Calculated properties

When YOF (R-3m) is measured, the band gap is 7.2 eV (powder). rhombohedral YOF [R-3m] was studied in r2SCAN, where its computed direct gap E<sub>g</sub>^dir equals 5.49 eV. C<sub>18</sub>H<sub>36</sub>La<sub>2</sub>O<sub>18</sub>S<sub>6</sub> [P-1, no. 2] was studied in r2SCAN+rVV10 shifted to the HSE06 gap, where its RI (long-wavelength limit) equals 1.70, its high-frequency dielectric constant equals 2.90, its n at 589 nm equals 1.72, its optical birefringence (λ → ∞) equals 0.122, its birefringence at 589 nm equals 0.129 and its V-number equals 47. K<sub>4</sub>Pa<sub>3</sub>SnO<sub>12</sub> [Im-3m, no. 229] was studied in r2SCAN, where its protactinium 6d density of states at the Fermi energy per eV per protactinium atom equals 0.048, its protactinium 5f density of states at the Fermi energy per eV per protactinium atom equals 0.30, its tin 5s density of states at the Fermi energy per eV per tin atom equals 0.00, its tin 5p density of states at the Fermi energy per eV per tin atom equals 0.009 and its oxygen 2p density of states at the Fermi energy per eV per oxygen atom equals 1.02. Valence-band holes in BaGeTeO<sub>6</sub> [P-6c2, no. 188] was studied in r2SCAN + spin-orbit coupling, where its peak relaxation-time-normalized power factor at 300 K equals 14 ×10¹⁰ W/(m K² s), its peak relaxation-time-normalized power factor at 600 K equals 20 ×10¹⁰ W/(m K² s) and its peak relaxation-time-normalized power factor at 900 K equals 20 ×10¹⁰ W/(m K² s). C<sub>34</sub>H<sub>8</sub>Cu<sub>4</sub>F<sub>20</sub> [P-1, no. 2] was studied in r2SCAN+rVV10, where its average volume per atom equals 11.5 Å³/atom. Within BEEF-vdW, Rb<sub>3</sub>AsSe<sub>4</sub> [I-43m, no. 217] (remark: without LO-TO splitting) is found to have a highest phonon wavenumber at q = 0 (without LO–TO splitting) of 255 1/cm. GaPSe<sub>3</sub>S [P1, no. 1] (calculated at 600 K) was studied in r2SCAN+rVV10, where its phononic part of the thermal conductivity equals 2.1 W/(m·K), its monoisotopic lattice thermal conductivity equals 2.1 W/(m·K), its lattice thermal conductivity of a polycrystal with 100 nm grains equals 1.5 W/(m·K), its lattice thermal diffusivity equals 1.3 mm²/s, its isochoric volumetric heat capacity equals 1.62 MJ/(m³ K) and its anharmonic linewidth/frequency (heat-capacity-weighted, %) equals 2.5. Within PBEsol, a lithium dopant on an aluminum site (LiAl) in fluorite-type platinum dialuminide (substituted fraction x = 1/16) is found to have a DOS near E<sub>F</sub> (about ±0.4 eV) of 0.394 states/eV per atom. Within PBEsol, Au substituting for Ti in B11 TiAg [P4/nmm] (1 in 16) is found to have a DOS near E<sub>F</sub> (about ±0.4 eV) of 0.684 states/eV per atom. Within r2SCAN, ScNiRhCu [Pmmm, no. 47] is found to have a ρ × λ (worst axis) of 15.5 ×10⁻¹⁶ Ω m². A tin dopant on an indium site (SnIn) in ScInO<sub>3</sub> [R-3, no. 148] (at the chemical potential limit most favorable to the defect) was studied in r2SCAN with HSE06 band edges, where its energy of defect formation with the Fermi level at the gap centre equals -0.80 eV. Within r2SCAN, CuMgF<sub>6</sub> [P312, no. 149] is found to have a Cu 3d electron count per atom (filled states) of 8.5, a centre of gravity of the occupied Cu 3d states with respect to the top of the valence band of -4.29 eV, a F 2p electron count per atom (filled states) of 5.6 and a centre of gravity of the occupied F 2p states with respect to the top of the valence band of -2.11 eV. Within r2SCAN, PbFCl-type NdSeF is found to have a dimensionless Fröhlich coupling strength for electrons of 1.34, an E<sub>b</sub> (electron polaron) of 47 meV, a m*<sub>pol</sub> (electron) of 0.50 m₀, a hole polaron coupling constant (Froehlich alpha) of 1.69, a h⁺ polaron binding energy of 60 meV and a hole effective mass including the polaron correction of 0.83 m₀. Within r2SCAN, Be<sub>2</sub>PN<sub>3</sub> [Cmc2<sub>1</sub>, no. 36] (calculated at 600 K) is found to have a lattice thermal conductivity κ<sub>L</sub> in the a direction of 35 W/(m·K), a phonon thermal conductivity along b of 40 W/(m·K) and a c-axis lattice thermal conductivity of 50 W/(m·K). Within PET-OMat-S (machine-learned potential), HfMn<sub>3</sub>CuZn [R3m, no. 160] is found to have a lowest optical phonon frequency at Γ (imaginary shown as negative) of 92.17 1/cm. Se substituting for In in delafossite AgInO2 [R-3m] (1 in 7) was studied in HSE06 (remark: doubtful: it includes the strain energy of another functional's geometry), where its substitutional energy equals 4.95 eV. Within r2SCAN, Al on Hf's site next to Ti on Hf's site in HfO2 [Pca21] is found to have a metastable transition level (4−/5−) above E<sub>v</sub> of 5.06 eV. Within r2SCAN+rVV10, C<sub>6</sub>H<sub>12</sub>ClNO<sub>2</sub> [P2<sub>1</sub>, no. 4] is found to have a mean Bader basin volume V<sub>Bader</sub> of C of 7.5 Å³, a mean Bader basin volume V<sub>Bader</sub> of H of 5.4 Å³, a mean Bader basin volume V<sub>Bader</sub> of O of 18.3 Å³, a mean Bader basin volume V<sub>Bader</sub> of N of 10.5 Å³ and a mean Bader basin volume V<sub>Bader</sub> of Cl of 33.1 Å³. Cu4NiGe2S7 [C2] was studied in r2SCAN, where its computed bandgap energy equals 0.00 eV. Zn<sub>2</sub>GeSe<sub>4</sub> [I-42m, no. 121] was studied in HSE06, where its computed bandgap energy equals 2.53 eV. TiAuZnAl [Pmmm, no. 47] was studied in PET-OMAD-S (machine-learned potential), where its lowest optical phonon frequency at Γ (imaginary shown as negative) equals 88.85 1/cm. Within r2SCAN, ScB<sub>2</sub>C [Pbam, no. 55] is found to have a volume-specific absorption cross-section σ<sub>abs</sub>/V of a small sphere in H₂O (400–700 nm) of 20 μm²/μm³ and a volume-specific absorption cross-section σ<sub>abs</sub>/V of a small sphere in H₂O (700–1350 nm) of 9.2 μm²/μm³. Within r2SCAN, Ca<sub>2</sub>Zn<sub>3</sub> [Cmcm, no. 63] is found to have an ε″ (interband, 0.5 eV) of 70, an ε″ (interband, 0.75 eV) of 33, an ε″ (interband, 1 eV) of 27, an ε″ (interband, 1.25 eV) of 25, an ε″ (interband, 1.5 eV) of 18 and an ε″ (interband, 2 eV) of 7.4. a vertical ZrNCl/HfSeS heterostructure of monolayers was studied in r2SCAN+rVV10, where its interlayer binding energy per unit area equals 12.83 meV/Å², its interlayer distance d equals 3.347 angstrom and its interface dipole equals -0.06 eV.